Calculated properties

1. Rb2MnTe2 (Ibam): r²SCAN+rVV10 mean atomic volume 38.7 Å³/atom [experiment: volume 39.08 Å³/atom (diffraction)]
2. Ni8Pd (I4/mmm): r2SCAN meta-GGA mean atomic volume 11.1 Å³/atom
3. C30H32N2O2 (P-1): r²SCAN+D3(BJ) (remark: doubtful: two programs disagree under rVV10) mean atomic volume 8.4 Å³/atom [experiment: volume 9.14 Å³/atom (293 K, diffraction)]
4. PdCu9Au2 (P4/mmm): r2SCAN meta-GGA mean atomic volume 12.8 Å³/atom
5. Pu3ICl7 (P3m1): r²SCAN+rVV10 mean atomic volume 35.3 Å³/atom
6. Ba6Au3Sb (P2_1/m): r2SCAN meta-GGA mean atomic volume 42.5 Å³/atom
7. Na3Ce2ThSe6 (C2/m): r²SCAN+rVV10 mean atomic volume 27.1 Å³/atom
8. ordered Cs0.5K1.5AuBi (Pm): r2SCAN meta-GGA mean atomic volume 37.9 Å³/atom
9. LaPtAlO6 (P312), biaxially strained by -1% in the (10-10) plane: r2SCAN meta-GGA mean atomic volume 12.8 Å³/atom
10. Cu2SiO3 (P41): HSE06 hybrid DFT mean atomic volume 17.9 Å³/atom
11. LaY3Pd4 (Pm): r2SCAN meta-GGA mean atomic volume 23.0 Å³/atom
12. Nb2AgC (R-3m): HSE06 hybrid DFT mean atomic volume 15.1 Å³/atom
13. BaMgZn2 (R3m), -1% uniaxial strain along [0001]: r²SCAN+SOC mean atomic volume 27.3 Å³/atom
14. RhIrIn4 (P4/mmm): r2SCAN meta-GGA mean atomic volume 21.3 Å³/atom
15. Sr3GeO4 (P2_1/m): r2SCAN meta-GGA mean atomic volume 16.8 Å³/atom
16. RbKSr2Bi2 (P4mm): HSE06 hybrid DFT mean atomic volume 47.4 Å³/atom
17. Y2Fe2Co15 (R-3m): r2SCAN meta-GGA mean atomic volume 12.7 Å³/atom
18. ZrS2 (P63mc): r²SCAN+D3(BJ) mean atomic volume 23.0 Å³/atom
19. YZrSb (I4/mmm): r2SCAN meta-GGA mean atomic volume 25.4 Å³/atom
20. NiMn(SeO4)2 (P-3m1): r²SCAN+U mean atomic volume 12.8 Å³/atom
21. Ag2HgGeTe4 (I-42m): DFT (PBEsol) mean atomic volume 31.3 Å³/atom
22. Cu2CoI4 (Fmm2), +2.25% biaxial strain in the (001) plane: DFT (PBEsol) mean atomic volume 29.5 Å³/atom
23. SrSiTeO6 (P312): r2SCAN meta-GGA mean atomic volume 12.8 Å³/atom
24. Sc2GaN3 (P3m1): DFT (PBEsol) mean atomic volume 13.3 Å³/atom
25. Hf3Co2Cu2 (I4/mmm), at 3 GPa: r2SCAN meta-GGA mean atomic volume 15.2 Å³/atom
26. brunogeierite (Fe2GeO4): HSE06+D3 (remark: D3 may have made this false) mean atomic volume 10.5 Å³/atom [experiment: volume 10.63 Å³/atom (diffraction)]
27. CuAgGe2P2S2 (Pm): r2SCAN meta-GGA mean atomic volume 20.1 Å³/atom
28. ordered Zn0.5Cd0.5S (Pm): r2SCAN meta-GGA mean atomic volume 22.3 Å³/atom
29. MoNi4 (I4/m), biaxially strained by +2% in the (110) plane: DFT (PBEsol) mean atomic volume 11.4 Å³/atom [experiment: unstrained MoNi4 (I4/m): volume 11.66 Å³/atom (diffraction)]
30. TlScIn2Br6 (R-3): r²SCAN+rVV10 mean atomic volume 34.0 Å³/atom
31. Zr2CO (R-3m), -0.5% [0001] uniaxial strain: OFR2 mean atomic volume 12.5 Å³/atom
32. Hf2Nb3MoN6 (Amm2): HSE06 hybrid DFT mean atomic volume 10.7 Å³/atom